crystal & symmetry & case & method & remark & result & measured \\
\hline
Al3 Mo1 & C2/m & - & r²SCAN & may be too low, without LO-TO splitting & largest phonon frequency in the Brillouin zone 427 cm-1 & - \\
S5 Sn1 Tb2 & Pbam & - & r²SCAN & - & effective mass of electrons along the crystallographic c axis 0.19 m0; electron m* (∥ b) 0.23 m0; conduction-band effective mass along a 0.51 m0 & - \\
O14 P2 Pb3 W1 Zn3 & P321 & - & r²SCAN & - & effective hole mass parallel to the ab plane 11 m0; hole effective mass along the c axis 4.4 m0 & - \\
Cd1 Pb3 S1 Se3 (010) surface & Cm & slab thickness = 6.3 Å & HLE16 & - & conduction band minimum below the vacuum level 4.48 eV & - \\
Cl5 Fr2 Mo1 O1 & I4mm & neutral interstitial Cl (Cl$_{\mathrm{i}}$), supercell of 36 atoms & r2SCAN+rVV10 & doubtful: the moment doesn't fit the electron count, so bands are partly filled on this k-mesh & total spin moment per cell 3.783 μ_B; largest local spin magnetic moment μ$_{spin}$ 0.421 μ_B & - \\
Co1 Cr3 V4 & Pmmm & - & r2SCAN with spin–orbit coupling & - & m$_{orb}$(Co) for M ∥ a 0.046 μ_B; orbital moment of Co for c-axis magnetisation 0.048 μ_B & - \\
Sn1 Ti2 & I4/mmm & - & r²SCAN & - & average volume per atom 18.2 Å^3/atom & Sn1 Ti2 (P63/mmc): volume 17.81 Å³/atom (diffraction) \\
In1 O6 Ru1 Zn2 & C2/c & - & r²SCAN & - & single-crystal elastic constant C44 76.8 GPa; single-crystal elastic constant C55 46.0 GPa; single-crystal elastic constant C66 30.0 GPa; single-crystal elastic constant C15 -3.3 GPa; single-crystal elastic constant C25 10.2 GPa; single-crystal elastic constant C35 -15.6 GPa & - \\
Ca1 La3 Rh2 Si6 & P6/mmm & - & r²SCAN & - & mean Ca Bader volume 14.0 Å3; mean La Bader volume 21.7 Å3; mean Rh Bader volume 23.6 Å3; mean Si Bader volume 21.8 Å3 & - \\
RbCdSb & P63/mmc & - & PBEsol+D3(BJ) & doubtful: it relaxed to a cell whose proportions differ from the given one's by over 8% & average electron effective mass 0.03 m0 & - \\
B5 Na1 O9 Pb1 & P2$_1$/c & substitutional Bi impurity at the Pb site (Bi$_{\mathrm{Pb}}$) & r2SCAN with HSE06 band edges & further charges may be stable & no. of unpaired electrons for defect charge +1 0.00; no. of unpaired electrons for defect charge 0 1; no. of unpaired electrons for defect charge -1 0.00 & - \\
Cl1 Cu3 S3 Te1 & R3m & - & r²SCAN & - & wavenumber of the highest-lying longitudinal polar phonon 354 cm-1 & - \\
ordered GeSe$_{0.5}$S$_{0.5}$ & Pmc2$_1$ & - & r2SCAN+rVV10 & - & bulk modulus B$_0$ 30 GPa & - \\
Ca3 Ge3 Ni2 & Cmcm & - & r²SCAN & - & E$_f$ -0.59 eV atom⁻¹ & - \\
Ga2 Ge1 La4 Si5 & C2 & - & SevenNet-0 (machine-learned potential) & - & polycrystalline shear wave velocity 1.893 km s⁻¹; Debye temperature (elastic) 225.3 K & - \\
Fe2 Ge1 Ni6 & C2/m & - & r²SCAN & - & magnetic moment 1.06 μB per atom & - \\
As1 Au2 O8 P1 & C2 & - & r²SCAN & - & ρ$_{calc}$ 5.899 g/cc; mean nearest-neighbor separation 1.682 Å; lattice parameter along the a axis 7.866 Å; cell length c 7.823 Å; cell angle beta (conventional cell) 96.86 °; mean separation ⟨d⟩ between phosphorus and its 4 closest neighbors 1.548 Å & - \\
manganese monoboride & Cmcm & - & GGA-PBEsol & - & ρ$_{calc}$ 6.78 g/cc; energy relative to competing phases -53 meV atom⁻¹; electronic DOS g(E$_F$) 0.58 per eV per atom & MnB (Pnma): density 6.37 g/cm³ (X-ray density) \\
scheelite-type potassium perruthenate & - & - & r²SCAN & - & magnetic moment 0.00 μB per atom & - \\
ordered Hg$_{0.5}$Zn$_{0.5}$Te & Pmn2$_1$ & - & HSE06 with spin–orbit coupling & - & intrinsic Seebeck coefficient at 600 K with DOS scattering -585 uV/K; intrinsic Seebeck coefficient at 900 K with DOS scattering -386 uV/K & - \\
K3 La3 Se8 Zr1 & R$\bar{3}$m & - & r2SCAN+rVV10 & - & E above hull 31 meV atom⁻¹; atomisation energy per atom 4.84 eV atom⁻¹; ρ$_{calc}$ 4.28 g/cc & - \\
Co1 La2 Pd1 & Amm2 & - & r²SCAN & - & Co 3d PDOS per atom integrated over occupied states 7.8; mean energy of the filled cobalt 3d states measured from the Fermi level -1.60 eV & - \\
In1 Ir2 Rh1 Y3 Zn2 & Amm2 & - & r²SCAN & - & interband ε$_2$ at 3 eV 15; interband ε$_2$ at 5 eV 7.2 & - \\
Cu4 Nd3 Si4 & Immm & - & r²SCAN & 4f moments left out & magnetic moment 0.00 μB per atom & - \\
Al1 N2 S1 Ti4 & P$\bar{6}$m2 & - & r²SCAN & - & unscreened Drude ħω_p 3.60 eV; smallest principal value of unscreened ħω_p 2.47 eV; first (lowest) plasmon energy 16.34 eV; fraction of incident sunlight absorbed by an opaque specimen 43 %; visible light transmittance of a 10 nm film 23 %; spectral width of the hyperbolic regime 0.00 eV & - \\
CeOsPN & P4/nmm & - & r²SCAN & - & G-modulus 54 GPa; elastic modulus 139 GPa & - \\
Cu1 Pt1 Sc2 & P4/mmm & - & r²SCAN & - & interband ε$_2$ at 0.5 eV 47; interband ε$_2$ at 0.75 eV 24; interband ε$_2$ at 1 eV 15; interband ε$_2$ at 1.25 eV 10; interband ε$_2$ at 1.5 eV 10; interband ε$_2$ at 2 eV 7.6 & - \\
alumina & R$\bar{3}$ & - & r²SCAN & - & ρ$_{calc}$ 3.86 g/cc; energy relative to competing phases 86 meV atom⁻¹; atomisation energy per atom 6.36 eV atom⁻¹ & Al2O3 (R-3c): density 3.96 g/cm³ (ceramic, sintered); Al2O3 (phase not stated): cohesive energy 6.386 eV per atom (heats of formation) \\
Ag4 Ge3 In1 Sr2 & P$\bar{4}$m2 & - & r²SCAN & - & single-crystal elastic constant C11 99.1 GPa; single-crystal elastic constant C12 33.0 GPa; single-crystal elastic constant C13 55.6 GPa; single-crystal elastic constant C33 96.3 GPa; single-crystal elastic constant C44 26.9 GPa; single-crystal elastic constant C66 25.4 GPa & - \\
As3 Co1 Cu1 Mg1 Zn2 & P1 & - & r2SCAN+rVV10 & the magnetic order is undecided & magnetic moment 0.02 μB per atom & - \\
Ir1 Mg1 Sb1 & F$\bar{4}$3m & - & r²SCAN & - & unscreened Drude ħω_p 6.51 eV; first (lowest) plasmon energy 3.36 eV; width of the transparency window above the plasmon 0.00 eV; −Re(ε)/Im(ε) at a wavelength of 633 nm 0.23; fraction of incident sunlight absorbed by an opaque specimen 35 %; visible light transmittance of a 10 nm film 39 % & - \\
Ga1 Mg4 Sn1 & P4/mmm & - & r²SCAN & - & calculated E$_{gap}$ 0.00 eV & - \\